First-principles data

DFT-HSE06 run on cubic double perovskite barium zinc tungstate finished: computed band gap = 4.5 eV
DFT-HSE06 run on quartz-type BPO4 (space group P3121) finished: computed least direct gap = 9.49 eV
DFT (LDA) run on thallium antimony telluride (space group R-3m, No. 166) finished: volume = 31 Å³ per atom; vs experiment: volume = 32.93 Å³/atom (diffraction)
PBE0+D3(BJ)-ATM run on Mg4HfSiO8 (space group F-43m, No. 216) finished: computed smallest direct gap = 6.944 eV
PET-MAD-S 1.6 (machine-learned potential) run on trinickel silicide (space group Pm-3m, No. 221), -0.8% [111] uniaxial strain finished: lowest optical phonon at the zone centre (negative if imaginary) = 209.1 cm⁻¹
DFT-r2SCAN run on sodium orthoniobate (space group R3m, No. 160) finished: density = 3.58 g/cm³, energy above competing phases = 132 meV/atom, cohesive energy = 4.93 eV/atom; vs experiment: Na3NbO4 (form A, monoclinic, C2/m): density = 3.84 g/cm³ (X-ray density, Z = 8, X-ray powder diffraction)
DFT-HSE06 run on sodium hydrosulfide (space group P2_1/m, No. 11) finished: computed least direct gap = 4.52 eV
DFT-HSE06 run on PbCdF6 (lead cadmium fluoride) (space group R-3, No. 148) finished: computed band gap = 4.3 eV
PBEsol on HSE06 bands with spin–orbit coupling run on AlSb (space group F-43m), +0.75% uniaxial strain along [111] finished: electron mobility at 300 K (mean over directions) = 315.6 cm²/(V s), electron mobility at 300 K (along the stress) = 372.8 cm²/(V s), electron mobility at 300 K (across the stress, on average) = 286.9 cm²/(V s), hole mobility at 300 K (mean over directions) = 604.5 cm²/(V s), hole mobility at 300 K (along the stress) = 293.7 cm²/(V s), hole mobility at 300 K (across the stress, on average) = 759.9 cm²/(V s); vs experiment: unstrained AlSb (ZnS type, F-43m): electron mobility = 200 cm²/(V s); unstrained AlSb (zincblende, F-43m): hole mobility = 0.04 m²/(V s) (298 K)
DFT-r2SCAN run on KMn2FeS4 (potassium manganese iron sulfide) (space group C2/m, No. 12) finished: largest atomic moment = 3.94 μB, magnetisation = 0.00 T
DFT (LDA) run on ZnHg3Te4 (space group P-43m) (remark: doubtful: it includes the strain energy of another functional's geometry) finished: energy of mixing from ZnTe and HgTe in the F-43m structure = 8.916 meV/atom
DFT-PBE run on YGaN2 (space group P3m1) (remark: doubtful) finished: hole mass (harmonic mean over directions) = 1.640 m_e
DFT-PBEsol run on LiBSiO4 (space group I-4, No. 82), (001)-plane biaxial strain: -0.8% finished: lowest optical phonon at the zone centre (negative if imaginary) = 262.2 cm⁻¹, mean lattice thermal conductivity at 300 K = 27.81 W/(m K), lattice thermal conductivity across the c axis at 300 K = 28.02 W/(m K), lattice thermal conductivity along the c axis at 300 K = 27.41 W/(m K), mean lattice thermal conductivity at 300 K with a single isotope of each element = 28.41 W/(m K)
DFT-PBEsol run on ZnHgSeTe (space group R3m, No. 160) finished: volume = 28 Å³ per atom
DFT-HSE06 run on CsTaB2O6 (space group Pmn21) finished: computed least direct gap = 5.27 eV, computed band gap with spin-orbit coupling = 4.93 eV
DFT-r2SCAN run on CaZrPt2As2 (calcium zirconium platinum arsenide) (space group P6_3/mmc, No. 194) finished: density = 9.41 g/cm³, energy above competing phases = 35 meV/atom, cohesive energy = 5.29 eV/atom, states at Fermi level = 0.38 per eV per atom
DFT-r2SCAN run on high-temperature hexagonal cesium copper trichloride (space group P6_3/mmc, No. 194) finished: volume = 27 Å³ per atom; vs experiment: CsCuCl3 (P6122): volume = 26.94 Å³/atom (diffraction)
DFT-r2SCAN run on K7Gd4Cu4Mo8O40 (space group P1, No. 1) (remark: the magnetic order is undecided) finished: magnetic moment = 0.0 μB per atom
r2SCAN+U run on SrCo(AsO4)(OH) (space group P2_12_12_1, No. 19) finished: density = 4.72 g/cm³, energy above competing phases = -27 meV/atom
DFT-HSE06 run on rubidium dichloroiodide (space group R-3m, No. 166) finished: computed least direct gap = 3.49 eV
r2SCAN+U run on NaAlV3O8 (sodium aluminum vanadium oxide) (space group Cm, No. 8) finished: formation energy = -2.6 eV per atom
DFT-PBEsol run on pyrite-type rhodium diselenide (space group Pa-3, No. 205) finished: Poisson's ratio (Hill average) = 0.308, longitudinal speed of sound in a polycrystal = 5.185 km/s, transverse speed of sound in a polycrystal = 2.729 km/s, elastic Debye temperature = 347.2 K
DFT-r2SCAN run on Sr2NbMoO6 (strontium niobium molybdenum oxide) (space group P4/mbm, No. 127) finished: magnetic moment = 0.0 μB per atom
r2SCAN+U run on CoMnO2 (cobalt manganese oxide) (space group R-3m, No. 166) finished: computed band gap = 2.2 eV